DFT results

formula  space group  functional  bulk modulus [GPa]  experiment
K2NiF4-type Sr₂MnO₄  -  r2SCAN+U  138  bulk modulus 129 GPa (layered perovskite, quoted from earlier high-pressure experiment)
ZnNi4O5  C2/m  r2SCAN+U  209  -
TaWCrMn intermetallic  F4̄3m, no. 216  DFT (r2SCAN)  276  -
Li2BeF4  Fd-3m  DFT (r2SCAN)  87  -
L1₂-ordered Pt₃Ag  -  DFT (r2SCAN)  223  -
Ca₄Mg₃Ag intermetallic  P4/mmm, no. 123  DFT (r2SCAN)  29  -
ErAu₃ intermetallic  Pmmn, no. 59  DFT (r2SCAN)  120  -
Ca₂LaSiN  P4/mmm, no. 123  DFT (r2SCAN)  71  -